Calculated properties

ordered Sc$_2$Mg$_{0.5}$Zn$_{0.5}$Pd [R$\bar{3}$m] was studied in r²SCAN, where its magnitude of the Pd quadrupole coupling constant equals 9.33 MHz, its position of the highest-frequency peak in the palladium NQR spectrum equals 2.80 MHz, its Zn-site V$_{zz}$ equals 1.80 ×10²¹ V/m², its electric field gradient asymmetry η at the zinc nucleus equals 0.00, its magnitude of the Zn quadrupole coupling constant equals 5.31 MHz and its position of the highest-frequency peak in the zinc NQR spectrum equals 1.59 MHz.

La$_4$BiAsTe$_2$ [P2/m] was studied in r2SCAN+rVV10, where its DOS at E$_F$ with SOC equals 0.47 per eV per atom.

Within r²SCAN, Ca4GaP [P4/mmm] is found to have a ρλ along the worst axis of 127 ×10⁻¹⁶ Ω m².

Electron transport in Ag$_2$CdSnS$_4$ [Pm] was studied in HSE06 with spin–orbit coupling, where its Seebeck coefficient at 900 K and a carrier concentration of 1e+18 cm⁻³ equals -196 μV/K, its Seebeck coefficient at 900 K and a carrier concentration of 1e+19 cm⁻³ equals -221 μV/K and its Seebeck coefficient at 900 K and a carrier concentration of 1e+20 cm⁻³ equals -110 μV/K.

(NH$_4$)$_2$CO$_3$·H$_2$O [Pnma] was studied in r2SCAN+rVV10, where its mean atomic volume equals 8.4 Å3/atom.

ordered In$_{0.25}$Al$_{0.75}$P$_{0.25}$As$_{0.75}$ [Pmm2] was studied in r2SCAN+D3(BJ)-ATM, where its mean atomic volume equals 23.3 Å3/atom.

Within r²SCAN, ZrPd$_4$Zn$_2$In [P4/mmm] is found to have a mean Bader charge on zirconium atoms of 1.74 e, a mean Bader charge on palladium atoms of -0.76 e, a mean Bader charge on zinc atoms of 0.30 e and a mean Bader charge on indium atoms of 0.70 e.

Sr2MgZn3 [Imm2] was studied in r²SCAN, where its ρλ along the worst axis equals 14.6 ×10⁻¹⁶ Ω m².

Within r²SCAN, Sr$_3$CuNb$_2$O$_9$ [C2/m] is found to have an energy above the hull (EAH) of 15 meV/atom, a cohesive energy of 6.05 eV/atom and a density of 5.62 g/cm3.

Within r²SCAN, Hg2TeO5 [Pna21] is found to have a mean atomic volume of 13.7 Å3/atom. In experiments on it, the volume is 13.42 Å³/atom (diffraction).

GeP [P-3m1] was studied in r2SCAN+rVV10, where its mean atomic volume equals 21.8 Å3/atom. Measurements on GeP (C2/m) find a volume of 20.75 Å³/atom (90 K, diffraction).

ScV$_2$O$_6$ [Cm] was studied in r2SCAN+U, where its magnetic polarization J equals 0.097 T.

Within r2SCAN+rVV10, C$_2$H$_8$CdCl$_3$N [P2$_1$/c] is found to have a 2p-projected electron count per N site in the occupied bands of 3.5, a centroid of the occupied N 2p PDOS (E$_{VBM}$ = 0) of -6.87 eV, a 1s-projected electron count per H site in the occupied bands of 0.6, a centroid of the occupied H 1s PDOS (E$_{VBM}$ = 0) of -5.01 eV, a 4d-projected electron count per Cd site in the occupied bands of 10 and a centroid of the occupied Cd 4d PDOS (E$_{VBM}$ = 0) of -6.38 eV.

L10 CoPt (uniaxially strained by -1.2% along [110]) was studied in r²SCAN, where its frequency of the lowest Γ-point optical mode (negative values denote imaginary frequencies) equals 150.3 cm⁻¹.

Within r2SCAN+U, Ni$_3$Mo$_7$O$_{20}$ [Cmmm] is found to have a formation enthalpy of -1.85 eV/atom.

Within r²SCAN, the (01-1) surface of RbNbO3 [P-1] (ending in half a plane of Rb over O, from the bulk band edges) is found to have a surface EA of 0.80 eV.